First-principles data

## K2Mg2BiSb2 [P4/nmm]
r²SCAN results
average volume per atom: 33.6 A^3/atom

## sodium hexafluoroantimonate [Fm-3m], uniaxial strain ε = -1.5% along [111]
r²SCAN results
average volume per atom: 17.7 A^3/atom
experiment: unstrained NaSbF6 (Fm-3m): volume = 17.13 Å³/atom (diffraction)

## Th2SiAs [P4/mmm]
r²SCAN results
average volume per atom: 27.5 A^3/atom

## Lu2(NO2)Cl5 [Cm]
rev-vdW-DF2 results
average volume per atom: 25.0 A^3/atom